Computed values

TiSi2-type titanium digermanide, +1% (001) biaxial strain; r2SCAN meta-GGA; volume: 16.1 Å³/atom; vs lab value: unstrained TiGe2 (Fddd): volume 15.97 Å³/atom (diffraction)
Zr$_{10}$Sn$_{3}$Sb$_{3}$ in P-62m; r2SCAN meta-GGA; optical absorption per unit volume of a small spherical particle in water between 400 and 700 nm: 16 μm²/μm³; optical absorption per unit volume of a small spherical particle in water between 700 and 1350 nm: 5.2 μm²/μm³
TcAl$_{4}$ in Cm; r2SCAN meta-GGA; optical absorption per unit volume of a small spherical particle in water between 400 and 700 nm: 7.4 μm²/μm³; optical absorption per unit volume of a small spherical particle in water between 700 and 1350 nm: 3.2 μm²/μm³
Ca$_{2}$Pt$_{2}$In$_{3}$Ga in Cm; r2SCAN meta-GGA; λ$_{dip}$ (reflectance): 520 nm; dip reflectance: 48 %
CsKGeS$_{3}$ in C2/m; r2SCAN+rVV10; mean atoms-in-molecules (AIM) charge on Cs: 0.82 e; mean atoms-in-molecules (AIM) charge on K: 0.84 e; mean atoms-in-molecules (AIM) charge on Ge: 1.41 e; mean atoms-in-molecules (AIM) charge on S: -1.02 e
Pd$_{3}$Pt$_{2}$Bi$_{2}$ in C2/m; r2SCAN meta-GGA; density of states at the Fermi level: 0.59 per eV per atom
Fr$_{3}$LaBi$_{2}$O$_{6}$ in P-3m1; r2SCAN+rVV10; energy above the convex hull: 0.0 meV/atom; volumetric mass density: 7.50 g/cm3; SOC-corrected formation energy: -1.912 eV/atom
MgNi2O4 in Pbcm; r2SCAN+U; partial DOS of Ni 3d states at E$_{F}$ per eV and Ni atom: 0.015; partial DOS of O 2p states at E$_{F}$ per eV and O atom: 0.016
Ta$_{3}$Mn$_{2}$Rh in P4/mmm; r2SCAN meta-GGA; ε$_{2}$ at 3 eV excluding the intraband (Drude) term: 25; ε$_{2}$ at 5 eV excluding the intraband (Drude) term: 15
Ba$_{2}$ZnSe$_{2}$F$_{2}$ in P-4m2, T = 300 K; r2SCAN meta-GGA; a-axis κ$_{ph}$ within one 100 nm crystallite: 3.3 W m-1 K-1; phonon thermal conductivity in the b direction inside one 100 nm grain: 3.3 W m-1 K-1; κ$_{L}$ along c in a single 100 nm grain: 1.7 W m-1 K-1
Ti$_{2}$Fe$_{2}$Ir$_{2}$ZnSi in P4mm; r2SCAN, harmonic; r²SCAN maximum phonon frequency ω$_{max}$: 427 1/cm; minimum r2SCAN phonon frequency at cell-doubling zone-boundary points (negative if imaginary): 79 1/cm; upper edge divided by lower edge of the lowest-frequency gap in the r2SCAN phonon spectrum (set to 1 without a gap): 1; RMS displacement of Zn along one axis at 0 K (r2SCAN): 0.0371 Å; r2SCAN Zn-projected mean phonon frequency ⟨ω⟩: 203 1/cm; r²SCAN average force constant of zinc: 168 N/m
LiTl$_{2}$PuBr$_{6}$ in P2$_{1}$/c; r2SCAN+U; ΔE$_{f}$: -1.54 eV/atom
LiCrGe$_{2}$O$_{6}$ pyroxene; HSE06 hybrid DFT; theoretical direct gap E$_{g}$^dir: 4.76 eV
Ga2VO4 in Imma; Boltzmann equation in r2SCAN+U; κ$_{C}$/(κ$_{P}$ + κ$_{C}$) at T = 300 K (r2SCAN+U phonon BTE): 1.60 %; r2SCAN+U average phonon linewidth-to-frequency ratio at 300 K: 1.1 %
LuNiC$_{2}$ in Amm2, (100) surface, spin polarisation off; r2SCAN meta-GGA; surface energy: 1.96 J/m^2
Sc$_{2}$CoAl$_{4}$Si$_{2}$ in I4/mmm; r2SCAN meta-GGA; bulk elastic modulus: 110 GPa
magnesium orthovanadate in R-3m, point defect Ni$_{\mathrm{Mg}}$, in the growth regime where the defect forms most readily; r2SCAN with HSE06 band edges; formation energy at the VBM for charge state +2: -1.99 eV; formation energy at the VBM for charge state -1: 4.47 eV; formation energy at the VBM for charge state -2: 9.79 eV
InGa2N3 in P3m1, +2.4% biaxial strain in the (0001) plane, other dimensions held; ωB97X; theoretical E$_{gap}$: 6.02 eV
Cu$_{2}$InGaTe$_{4}$ in I-4; r2SCAN+rVV10 and r2SCAN; elastic tensor component C$_{11}$: 75.4 GPa; elastic tensor component C$_{12}$: 44.7 GPa; elastic tensor component C$_{13}$: 44.6 GPa; elastic tensor component C$_{33}$: 75.3 GPa; elastic tensor component C$_{44}$: 33.0 GPa; elastic tensor component C$_{66}$: 33.5 GPa
LiBH$_{4}$·H$_{2}$O in P2$_{1}$/c; r2SCAN+rVV10; m$_{e}$*: 0.66 m0
ScCr2B2 in I4/mmm; r2SCAN meta-GGA; L* value: 81; a* coordinate in CIELAB color space: -2; colour coordinate b*: -1; chroma C*: 2
Cs$_{3}$SbTe$_{3}$ in R3m; DFT-LDA; m$_{h}$* (harmonic average over directions): 1.093 m0
CaNb2O6 in Pbcn, O 1s core level; HSE06 hybrid DFT; binding energy relative to the valence band maximum: 526.20 eV
TaN on AlGaSb2(001); r2SCAN with HSE06 band edges (remark: this method failed a lab check: a barrier's change between two contacts on one III–V crystal; this method failed a lab check: a barrier's change between two nitrides or other such compounds on Si or Ge); n-type barrier height: 0.337 eV; p-type barrier height: 0.511 eV
HfZrSnS6 in Cm; r2SCAN+D3(BJ) (remark: without LO-TO splitting); maximum zone-center phonon frequency (no LO-TO splitting): 341 1/cm
Ni$_{3}$S$_{2}$(10-11)/Ba$_{3}$In$_{2}$O$_{6}$(001); r2SCAN+rVV10 (remark: this method failed a lab check: work of separation); work of separation (WoS): 1.39 J/m^2
C$_{8}$H$_{11}$FeO$_{5}$ in P2$_{1}$/m; r2SCAN+rVV10; volume: 8.6 Å³/atom
ErCuS2 in Pnma, Zr on Er's site; r2SCAN with HSE06 band edges (remark: further charges may be stable); ZPL for capture of a valence-band hole (initial charge state 0): 1.81 eV; reorganisation energy λ for hole capture by a centre of charge 0: 0.26 eV; ⟨ħω⟩ (h⁺ capture, initial q = 0): 32 meV; S (Huang–Rhys, lower bound) for h⁺ capture at q = 0: 8.0; classical nonradiative hole-trapping barrier (defect charge 0 before capture): 2.31 eV; PL peak position for radiative hole capture by the 0 charge state: 1.55 eV
BaMnGaF$_{7}$ in C2/c, T = 300 K; r2SCAN+U; median free path ℓ of the phonons that carry heat: 8.0 nm; thermal-conductivity-weighted median phonon group velocity: 2.0 km/s; median relaxation time τ of the heat carriers: 3.3 ps
Sr$_{2}$VWO$_{6}$ in C2/m; r2SCAN+U; ΔE$_{f}$: -2.85 eV/atom
Zr$_{5}$Te in C2/m; HSE06 hybrid DFT (remark: doubtful: it relaxed to a cell whose proportions differ from the given one's by over 8%); theoretical E$_{gap}$: 0.00 eV
C$_{6}$H$_{6}$Cl$_{2}$CuN$_{4}$ in P-1; r2SCAN+rVV10 shifted to the HSE06 gap; direct-transition absorption onset at α = 1 × 10⁴ cm⁻¹: 3.37 eV; theoretical excess of the optical onset over the energy gap: 0.21 eV; direct-transition absorption onset at α = 10 × 10⁴ cm⁻¹: 5.25 eV; 589 nm absorption coefficient due to k-conserving transitions: 0.00 per μm; photovoltaic efficiency limit of a 0.5 μm film from direct optical transitions: 0.8 %